First-principles data

When trigonal TiReS₄ (space group P3̄m1) (under an applied pressure of 3 GPa) is calculated with rev-vdW-DF2, the volume is 17.3 Å3/atom.
When rhombohedral tantalum diboride (space group R-3m) is calculated with GGA-PBEsol, the volume is 9.4 Å3/atom. Experimentally, TaB2 (P6/mmm) has a volume of 8.81 Å³/atom (diffraction).
When tetragonal Ga$_3$HgTi$_4$ (space group I4/mmm) is calculated with GGA-PBEsol, the volume is 15.8 Å3/atom.
We ran r²SCAN on monoclinic AgCu$_5$Ni$_2$ (space group C2/m) (under biaxial strain of -2% in the (010) plane) and found that its volume is 11.7 Å3/atom.
We ran PET-OMat-S+D3(BJ) (machine-learned potential) on rhombohedral As$_2$SSe$_2$ (space group R-3m) (+2.4% [11-20] uniaxial strain) and found that its volume is 21.9 Å3/atom.
When tetragonal NH$_4$BC$_4$N$_4$ (space group I4$_1$/a) is calculated with r2SCAN+rVV10, the volume is 12.4 Å3/atom. Experimentally, it has a volume of 13.39 Å³/atom (293 K, diffraction).
When orthorhombic CaLuNO (space group Pmma) is calculated with rev-vdW-DF2, the volume is 16.1 Å3/atom.
When orthorhombic Ba$_2$BiInTe$_5$ (space group Cmc2$_1$) is calculated with r2SCAN+rVV10, the volume is 36.8 Å3/atom.